Computed values

When Ca3Ag3Sn [C2/m] is calculated with r²SCAN, the density of states at the Fermi level is 0.47 per eV per atom.
When CaLa2CBi [P4/mmm] is calculated with r2SCAN+rVV10, the Fermi-level DOS projected onto Ca 3d orbitals (per eV per Ca atom) is 0.32, the Fermi-level DOS projected onto La 5d orbitals (per eV per La atom) is 0.73, the Fermi-level DOS projected onto La 4f orbitals (per eV per La atom) is 0.092, the Fermi-level DOS projected onto C 2p orbitals (per eV per C atom) is 0.19, the Fermi-level DOS projected onto Bi 6s orbitals (per eV per Bi atom) is 0.013 and the Fermi-level DOS projected onto Bi 6p orbitals (per eV per Bi atom) is 0.052.
We ran r2SCAN with spin–orbit coupling on free carriers (electrons) in Hg3BeSe4 [I-42m] (remark: The undoped crystal's own electrons and holes change the coefficient by 10 μV/K or more up to 10¹⁸ per cm³ at 600 K and up to 10¹⁸ at 900 K, and the second set's often at heavier doping and lower temperature too. Those values hang on the gap, and on giving electrons and holes the same relaxation time. r2SCAN usually makes a gap too narrow. HSE06 gives these bands a gap of 0.71 eV) and found that its maximum power factor divided by relaxation time at 900 K with a Seebeck coefficient magnitude of at least 100 μV/K is 4.2 ×10¹⁰ W/(m K² s).
We ran HSE on γ-N and found that its computed lowest direct bandgap is 9.39 eV. Experiment gives N2 (Pa-3) an optical gap of 8.5 eV (film, 6 K, VUV absorption).